Simulation summary

compound, symmetry, case, method, S(298.15 K) [J/(mol K)], measured
rhombohedral YTlTe₂, R3̄m, -, PET-OMAD-S (machine-learned potential), 200.40, -
hexagonal BaAgAs, P6₃/mmc, -, PET-OMAD-S (machine-learned potential), 136.68, -
tetragonal Hf₂Ge, I4/mcm, -, PBEsol, 107.10, -
tetragonal CuAl₃, I4/mmm, -, PBEsol, 124.08, -
trigonal titanium aluminide (TiAl), P3̄m1, -, PBEsol, 55.92, TiAl (P4/mmm): standard entropy = 52.3 J/(mol K) (298 K)
tetragonal ordered GaP₀.₅Sb₀.₅, P4̄m2, -, PBEsol, 65.74, -
stishovite (silica) (SiO2), P4₂/mnm, under 16 GPa, PBEsol, 23.166, "SiO2 (P42/mnm) at ambient pressure: standard entropy = 24 J/(mol K) (polycrystal, 298.15 K, thermal relaxation calorimetry)"
WC-type tungsten mononitride (WN), -, -, PET-OMAD-S (machine-learned potential), 46.06, -
Al2BP3, P3m1, -, PET-OMAD-S (machine-learned potential), 113.22, -
delafossite silver gallium oxide (AgGaO2), R3̄m, -, PET-OMAD-S (machine-learned potential), 89.84, -
rutile magnesium fluoride (MgF2), -, under 3 GPa, PBEsol, 56.16, "MgF2 (rutile, P42/mnm) at ambient pressure: standard entropy = 57.2 J/(mol K) (298 K)"
hexagonal CuIr, P6̄m2, -, PBEsol, 72.36, -
2H-germanium (Ge), -, initial structure: lonsdaleite, PBEsol, 32.45, "Ge (diamond): standard entropy = 31.1 J/(mol K) (298 K, marked uncertain)"
AlB2-type scandium diboride (ScB2), -, under 10 GPa, PBEsol, 30.78, -
D022 TiAl3, I4/mmm, at 3 GPa, PBEsol, 86.12, "TiAl3 (γ, I4/mmm) at ambient pressure: standard entropy = 94.6 J/(mol K) (298 K)"
tetragonal rutile tin dioxide (SnO2), -, -, PET-OMAD-S (machine-learned potential), 57.03, "standard entropy = 49 J/(mol K) (tetragonal, 298.15 K)"